{"compound": "LaCuO3", "space_group": "Ama2, orthorhombic", "method": "HSE06", "calculated band gap [eV]": 2.48}
{"compound": "Zr2N2S", "space_group": "P63/mmc", "method": "r²SCAN", "calculated band gap [eV]": 0.90, "expt.": "Zr2N2S (P63/mmc): optical gap 2.9 eV (film, nanostructure, 99 nm, ellipsometry)"}
{"compound": "Sm3AlO6", "space_group": "R-3", "method": "HSE06", "remark": "4f levels left out", "calculated band gap [eV]": 5.75}
{"compound": "Nb3W", "space_group": "Immm, orthorhombic", "system": "at the lattice parameters of V3W", "method": "r²SCAN", "calculated band gap [eV]": 0.00}
{"compound": "Pb3Zn3S2Se4", "space_group": "P3m1, trigonal", "method": "SCAN0", "calculated band gap [eV]": 1.71}
{"compound": "CaC2", "space_group": "I4/mmm", "method": "GW (G₀W₀@r²SCAN)", "calculated band gap [eV]": 3.61}
{"compound": "CsDyO2", "space_group": "R-3m, rhombohedral", "method": "r²SCAN", "calculated band gap [eV]": 0.00}
{"compound": "HoWO4Br", "space_group": "P-1, triclinic", "method": "HSE06", "remark": "4f levels left out", "calculated band gap [eV]": 3.70}
{"compound": "LiVTe2", "space_group": "P3m1, trigonal", "method": "PBEsol", "calculated band gap [eV]": 0.00}
{"compound": "PtPbPO6", "space_group": "P312, trigonal", "system": "at the lattice parameters of PtPbAsO6", "method": "PBEsol", "calculated band gap [eV]": 0.00}
{"compound": "TaC", "space_group": "P-62m, hexagonal", "method": "LDA", "calculated band gap [eV]": 0.00}
{"compound": "K2CaIBr3", "space_group": "Cm, monoclinic", "system": "uniaxial [010] strain of +3%", "method": "HSE06", "calculated band gap [eV]": 4.70}
{"compound": "WOF4", "space_group": "P-1, triclinic", "method": "rVV10", "calculated band gap [eV]": 4.20}
{"compound": "γ''-NbNi3", "system": "uniaxial [110] strain of +1%", "method": "HSE06", "calculated band gap [eV]": 0.00}
{"compound": "Pb2SiC", "space_group": "P3m1, trigonal", "method": "HSE06", "calculated band gap [eV]": 0.00}
{"compound": "GdAlxSc1−xO3 (x = 0.625)", "space_group": "Pnma, orthorhombic", "system": "random alloy", "method": "HSE06", "calculated band gap [eV]": 6.47}
{"compound": "Rb2Ba2NpO6", "space_group": "C2/m, monoclinic", "method": "HSE06", "calculated band gap [eV]": 4.14}
{"compound": "IrSbAs", "space_group": "P2_1/c, monoclinic", "method": "HSE06", "calculated band gap [eV]": 1.28, "expt.": "IrSbAs (phase not stated): band gap 0.4 eV (ceramic, thermal gap, approximate, from data up to 800 K, resistivity vs temperature)"}
{"compound": "ScGa4AlAs6", "space_group": "P3m1, trigonal", "method": "DD-RSH-CAM", "calculated band gap [eV]": 1.54}
{"compound": "Sr4Fe3MoO12", "space_group": "Im-3m, cubic", "method": "r²SCAN+U", "calculated band gap [eV]": 0.52}
{"compound": "FePb2C6P6", "space_group": "P-3", "method": "HISS", "calculated band gap [eV]": 1.69}
{"compound": "LaCuBr4", "space_group": "C2/c", "method": "r²SCAN+rVV10", "calculated band gap [eV]": 2.44}
{"compound": "Lu3Pd5", "space_group": "Cmcm", "method": "r²SCAN", "calculated band gap [eV]": 0.00}
{"compound": "C16H14CuIN2S3", "space_group": "P-1, triclinic", "method": "HSE06", "calculated band gap [eV]": 2.99}
{"compound": "Cd4ZnSeTe4", "space_group": "R3m", "method": "HSE06", "calculated band gap [eV]": 1.27}
{"compound": "K2Cu2CrTe4", "space_group": "C2/m", "method": "HSE06", "calculated band gap [eV]": 0.00}
{"compound": "WV4C5", "space_group": "P3m1, trigonal", "method": "PBEsol+SOC", "calculated band gap [eV]": 0.00}
{"compound": "Hf3Ge2", "space_group": "P4/mbm, tetragonal", "system": "shear strain of +4.5% between the [001] and [110] directions", "method": "HSE03+SOC", "calculated band gap [eV]": 0.00, "expt.": "unstrained Hf3Ge2 (P4/mbm): band gap 0 eV (metallic, no gap)"}
{"compound": "CaEu2Te3", "space_group": "P-3m1, trigonal", "method": "r²SCAN+rVV10", "calculated band gap [eV]": 0.00}
{"compound": "ZrTa2N", "space_group": "P4/nmm, tetragonal", "method": "LAK", "calculated band gap [eV]": 0.00}
{"compound": "greenockite (CdS)", "method": "HSE06", "calculated band gap [eV]": 2.23, "expt.": "band gap 2.58 eV (at 1.3 K)"}
{"compound": "BaCoF5", "space_group": "P2_12_12_1, orthorhombic", "method": "HSE06", "calculated band gap [eV]": 4.27}